Crystal & Symmetry & System & Functional & Remark & Result & expt. \\
\hline
monoclinic YNaO2 & No. 15 & for T = 600 K & r²SCAN & - & single-grain lattice thermal conductivity κl (a axis, 100 nm grain) 2.2 W/(m·K); intragranular κ_lat along the b axis (grain size 100 nm) 2.3 W/(m·K); κL along c in a single 100 nm grain 2.5 W/(m·K) & - \\
monoclinic PdTa2Se7 & No. 12 & - & HSE06 & - & calculated band-gap energy 0.00 eV & - \\
tetragonal RhZr3 & No. 123 & - & r²SCAN & - & imaginary part of the interband dielectric function at 0.5 eV 94; imaginary part of the interband dielectric function at 0.75 eV 59; imaginary part of the interband dielectric function at 1 eV 41; imaginary part of the interband dielectric function at 1.25 eV 35; imaginary part of the interband dielectric function at 1.5 eV 33; imaginary part of the interband dielectric function at 2 eV 25 & - \\
rhombohedral Cr2Tl2BaO8 & No. 166 & neutral Tl vacancy (VTl), 26-site supercell & PBEsol & doubtful & net μ_spin per cell 0.122 μB; largest atomic spin magnetic moment 0.043 μB & - \\
double perovskite UMgSr2O6 & - & O vacancy (VO), 4e site (0.18, 0.21, 0.46) & r2SCAN with HSE06 band edges & further charges may be stable & FWHM at 300 K of the luminescence from hole capture by a centre of charge +1 0.62 eV & - \\
(010)-oriented monoclinic Cu2GeO3 surface & No. 9 & terminated by O over Cu, from the bulk band edges & HSE06 & - & conduction band minimum below the vacuum level 4.30 eV & - \\
orthorhombic BaGeO3 & - & - & HSE06 & - & calculated smallest direct band-gap energy Eg,dir 5.55 eV; calculated band gap in the presence of spin-orbit coupling 5.49 eV & - \\
tetragonal AlTi3 & No. 139 & - & r²SCAN & - & N(EF) 0.73 per eV per atom & - \\
(10-14)-oriented rhombohedral SrHfB2O6 surface & No. 148 & terminated by O over O and SrHfB2O2, from the bulk band edges & r²SCAN & - & surface ionization potential (IP) 7.00 eV & - \\
monoclinic Cd2Rb2Te2Se & No. 12 & - & r2SCAN+rVV10 shifted to the HSE06 gap & - & calculated absorption edge offset above Eg 0.13 eV; direct absorption edge (α = 10 μm⁻¹) 2.95 eV; α at 589 nm (direct transitions only) 0.00 per μm; ideal solar conversion efficiency of a 0.5 micron thick PV cell without phonon-assisted absorption 15.5 % & - \\
2H-WS2 & - & C–vacancy complex (CS–VS) & HSE06 & - & net spin magnetic moment ms at defect charge 0 0 μB; net spin magnetic moment ms at defect charge -1 1 μB & - \\
rhombohedral Sr2NI & No. 166 & - & HSE06 & - & calculated smallest direct band-gap energy Eg,dir 2.84 eV; calculated band gap in the presence of spin-orbit coupling 2.83 eV; calculated smallest direct gap including spin–orbit coupling (SOC) 2.83 eV & - \\
monoclinic CrCaF5 & No. 15 & - & r2SCAN+U & - & mass per unit volume 3.14 g/cc; energy relative to competing phases 7 meV per atom & - \\
trigonal MoScBiO6 & No. 163 & - & r²SCAN & - & ab-plane hole mass 0.51 m0; mh* along c 0.65 m0 & - \\
monoclinic GaSb3O6 & No. 11 & - & r2SCAN+rVV10 & - & volume 16.1 A^3/atom & - \\
orthorhombic C13H8Br2O & No. 37 & - & r2SCAN+rVV10 & - & volume 11.6 A^3/atom & volume = 12.47 Å³/atom (293 K, diffraction) \\
trigonal Ga2NbTi3 & No. 164 & - & r²SCAN & - & ΔEf -0.47 eV atom⁻¹ & - \\
tetragonal TiTmGe & No. 129 & - & r²SCAN & - & total magnetic moment μ_tot excluding 4f electrons 0.51 μB per formula unit; magnetisation excluding the 4f contribution 0.097 T; percent spin polarization at the Fermi level excluding 4f moments -34 & - \\
(201)-oriented tetragonal Be2Y2GeO7 surface & No. 113 & terminated by 2 O over O & r²SCAN & - & occupied surface-state energy relative to the VBM 0.47 eV; empty surface state depth below EC 0.56 eV; mean of the two principal surface stresses (tension positive) 1.2 N/m & - \\
orthorhombic PdRh2W & No. 59 & - & r²SCAN & - & tungsten 5d density of states at the Fermi energy per eV per tungsten atom 0.63; rhodium 4d density of states at the Fermi energy per eV per rhodium atom 0.64; palladium 4d density of states at the Fermi energy per eV per palladium atom 0.43 & - \\
Ca3WN3 & Cmcm & - & r²SCAN & - & shear modulus 52.9 GPa; E 132 GPa; Poisson's ratio 0.25; mass per unit volume 4.97 g/cc; bulk modulus under hydrostatic loading 84.7 GPa; Ranganathan–Ostoja-Starzewski anisotropy index 0.25 & - \\
monoclinic Cd2HgS3 & No. 9 & - & r2SCAN+rVV10 & - & lattice contribution to the thermal conductivity along a at 300 K (Boltzmann transport, r2SCAN functional) 1.01 W/(m·K); κL along b at 300 K (r2SCAN, phonon BTE) 0.83 W/(m·K); r2SCAN BTE lattice thermal conductivity along c at 300 K 1.01 W/(m·K); mean free path above which phonons carry half of the heat at 300 K (Boltzmann transport, r²SCAN) 8.0 nm; average lattice thermal conductivity κL at 300 K without isotope scattering (Boltzmann transport equation, r2SCAN) 0.96 W/(m·K); r2SCAN BTE 4ph share of heat-carrying phonon scattering at T = 300 K 33.0 % & - \\
trigonal Zr2Hf2S7Se & No. 156 & +2% [0001] uniaxial strain & rev-vdW-DF2 & - & calculated band-gap energy 0.31 eV & - \\
Cu2SiSe0.75S2.25 & No. 9 & random mixed crystal & HSE06 & - & calculated band gap in the presence of spin-orbit coupling 2.12 eV; calculated band-gap bowing 0.34 eV & - \\
tetragonal CoUP2 & No. 129 & - & r²SCAN & doubtful & ΔEf -0.89 eV atom⁻¹ & - \\
vivianite-type Ni3(PO4)2·8H2O & - & - & r2SCAN+U+rVV10 & without LO-TO splitting & highest Γ-point phonon frequency 3506 1/cm & - \\
ceria (CeO2) & No. 225 & Tm-on-Ce substitution (TmCe) & HSE06 & 4f levels left out & (2+/+) level relative to the valence band maximum 1.06 eV; (2+/+) level's depth below the conduction band minimum 2.45 eV; (+/-) level relative to the valence band maximum 1.26 eV; (+/-) level's depth below the conduction band minimum 2.25 eV & - \\
hexagonal ZnPdZr & No. 194 & - & r²SCAN & - & mean net atomic charge of Zr from Bader analysis 1.32 e; mean net atomic charge of Pd from Bader analysis -1.16 e; mean net atomic charge of Zn from Bader analysis -0.16 e & - \\
rhombohedral GaNiF6 & No. 148 & for T = 600 K & r2SCAN+U & - & median mean free path of heat carriers 9.7 nm; v_median of heat-carrying phonons 3.4 km/s; median lifetime of heat-carrying phonons 2.7 ps & - \\
Ba4Ir3O10 & Cmce & neutral Ir vacancy, site 4a at 0 0 0, Ir-rich & r²SCAN & - & defect formation energy 0.56 eV & - \\
tetragonal AuCsBrCl2 & No. 139 & - & r2SCAN+rVV10 & - & mean Bader basin volume V_Bader of Cs 38.7 Å3; mean Bader basin volume V_Bader of Au 20.6 Å3; mean Bader basin volume V_Bader of Br 34.8 Å3; mean Bader basin volume V_Bader of Cl 29.7 Å3 & - \\
defect chalcopyrite Ga2MgSe4 & - & - & HSE06 & - & frequency of the lowest Γ-point optical mode (negative values denote imaginary frequencies) 80.19 1/cm & - \\